LDA gives Mn3Si in Pm-3n (remark: doubtful) a V/N of 10.4 Å³/atom. In experiments on Mn3Si (Fm-3m), the volume is 11.71 Å³/atom (diffraction). r²SCAN predicts that In₆Rh₄La in No. 121 has a ratio of absorption cross-section to particle volume for a small sphere suspended in water at wavelengths of 400 to 700 nm of 19 μm²/μm³ and a ratio of absorption cross-section to particle volume for a small sphere suspended in water at wavelengths of 700 to 1350 nm of 5.7 μm²/μm³. MACE-MPA-0 (machine-learned potential) predicts that PtV₃N in No. 47 (remark: without LO-TO splitting) has a highest optical phonon frequency at Γ of 525 cm-1. GGA-PBEsol predicts that Ge₄Si₃C in No. 6 (-1.2% biaxial strain in the (100) plane) has a V/N of 18.2 Å³/atom. r²SCAN predicts that Zr₂Se in No. 58 (at 600 K) has a median v_g (heat carriers, lowest-κ direction) of 1.5 km s⁻¹ and a κ-weighted median phonon lifetime for transport along the least conductive direction of 5.6 ps. r2SCAN with HSE06 band edges gives interstitial O in BaBe2Si2O7 in Pmn21 (in the growth that favours it most) a formation energy with the Fermi level at midgap of 2.62 eV. r²SCAN gives LiInGeO4 in Pnma a phonon free energy F_ph(50 K) of 69 meV/atom, a phonon free energy F_ph(100 K) of 67 meV/atom, a phonon free energy F_ph(200 K) of 59 meV/atom, a phonon free energy F_ph(298 K) of 43 meV/atom, a phonon free energy F_ph(600 K) of -42 meV/atom and a phonon free energy F_ph(1000 K) of -209 meV/atom. r²SCAN gives Ni4CuZn5 in P4/mmm a nearest-neighbour bond length d(Ni–Zn) of 2.48 Å and a nearest-neighbour bond length d(Cu–Zn) of 2.57 Å. PBE0 predicts that zinc-blende MgSe in F-43m (-2.25% biaxial strain in the (110) plane) has a calculated lowest direct band-gap energy E_dir of 4.259 eV. When unstrained MgSe (zincblende, F-43m) is measured, the band gap is 4.0 eV. HSE gives Fr2NaDyBr6 in Fm-3m (remark: 4f levels left out) a calculated smallest direct gap of 5.56 eV, a calculated band gap including spin-orbit coupling of 5.40 eV and a calculated lowest direct bandgap including spin-orbit interaction of 5.40 eV. r²SCAN predicts that Fe₈V in No. 139 has an average imaginary part of the interband relative permittivity (800–2500 nm) of 32. HSEsol predicts that hexagonal LaBr3 in P63/m has a calculated band-gap energy of 4.56 eV. Measurements on LaBr3 (P63/m) find a band gap of 5.9 eV. HSE gives a Se vacancy in AlMgYSe₄ in No. 74 (site 8i at 0.24 0.25 1.0) (remark: further charges may be stable) an ε(2+/+) − E_v of 1.31 eV, an E_c − ε(2+/+) of 0.09 eV, an ε(+/0) − E_v of 1.37 eV and an E_c − ε(+/0) of 0.02 eV. HSE06 + SOC predicts that mobile electrons in SnLa₃O₆ in No. 36 has a maximum PF/τ at 600 K of 0.17 ×10¹⁰ W/(m K² s) and a maximum PF/τ at 900 K of 0.0081 ×10¹⁰ W/(m K² s). r²SCAN gives Rh₅BaP₃ in No. 63 an average imaginary part of the interband relative permittivity (800–2500 nm) of 34. r²SCAN predicts that Ga₂Mg₄Y in No. 136 has a 4d orbital population per Y atom (occupied states) of 2.2, an occupied Y 4d band center relative to the Fermi level of -1.66 eV, a 4s orbital population per Ga atom (occupied states) of 1.5, an occupied Ga 4s band center relative to the Fermi level of -6.42 eV, a 4p orbital population per Ga atom (occupied states) of 3.5 and an occupied Ga 4p band center relative to the Fermi level of -2.12 eV. derived from AMSET without the carriers' screening of phonons (r2SCAN's bands fitted to HSE06's, with spin-orbit coupling), and from the phonons' Boltzmann equation (r2SCAN) gives CdAg₂GeS₄ in No. 33 a figure of merit zT at 600 K and optimal hole doping, with κ_l scaled from its 300 K value of 0.67. PBEsol+DMFT predicts that C40 CrSi2 in P6222 has a maximum dynamically screened moment of a d shell in the paramagnetic state of 0.093 μB and an instantaneous d-shell moment (maximum over sites) of 1.807 μB. r²SCAN gives Ni₂MnMg₂ in No. 71 an avg. Bader charge (Mg) of 1.55 e, an avg. Bader charge (Mn) of 0.00 e and an avg. Bader charge (Ni) of -1.55 e. GGA-PBEsol gives Ga₅Y₃O₄ in No. 5 a ΔE_f of -1.61 eV atom⁻¹. r²SCAN predicts that RhNiLaAs₂ in No. 129 has a ΔE_f of -1.01 eV atom⁻¹. r²SCAN gives Cu₄Si in No. 87 a fully quasi-harmonic mean linear thermal expansivity at T = 300 K computed with r2SCAN of 18.3 10⁻⁶/K and a fraction of the positive contribution to thermal expansion canceled by modes with negative Grüneisen parameters at 300 K (r2SCAN) of 0.00 %. r2SCAN+rVV10 gives C₂₀H₂₀Cl₂N₂O₄ in No. 2 a nearest-neighbour bond length d(H–N) of 1.06 Å, a nearest-neighbour bond length d(C–H) of 1.08 Å, a nearest-neighbour bond length d(C–O) of 1.24 Å, a nearest-neighbour bond length d(C–N) of 1.34 Å, a C–C nearest-neighbor distance of 1.38 Å and a nearest-neighbour bond length d(C–Cl) of 1.75 Å. r²SCAN predicts that Zr₂ScAs in No. 63 has a V/N of 21.1 Å³/atom.